Computed values

[r2SCAN meta-GGA] In4AuAg3Ba2 in P-4m2, tetragonal: ε2^inter(0.5 eV) = 70, ε2^inter(0.75 eV) = 36, ε2^inter(1 eV) = 33, ε2^inter(1.25 eV) = 31, ε2^inter(1.5 eV) = 23, ε2^inter(2 eV) = 12
[MACE-MPA-0 (machine-learned potential)] AgScTe2 in P3m1, trigonal: incompressibility = 42 GPa
[r2SCAN with HSE06 band edges] monoclinic Nb2SrO6, Li dopant on a Sr site (Li_Sr), growth conditions giving the lowest defect formation energy: E_form at the VBM (q = +3) = -1.11 eV, E_form at the VBM (q = -1) = 3.46 eV
[r2SCAN meta-GGA] FeN2 in Pnnm, orthorhombic: B0 = 212 GPa; vs experiment: bulk modulus 344 GPa (powder X-ray diffraction in a diamond anvil cell)
[HSE06 hybrid DFT] TlRbS in P3m1, trigonal, (11-20) slab, film thickness 10.7 Å: surface electron affinity (EA) = 1.9 eV
[r2SCAN meta-GGA] Ga2Ni3Tb in P6/mmm, hexagonal: volume per atom = 15 A^3/atom
[r2SCAN+rVV10] Cd(0001)/Si(111) junction: shortest interatomic distance across the interface = 2.63 angstrom
[r2SCAN+rVV10] LaRh4Bi12 in Im-3: second-order elastic constant C11 = 146 GPa, second-order elastic constant C12 = 49.3 GPa, second-order elastic constant C44 = 23.8 GPa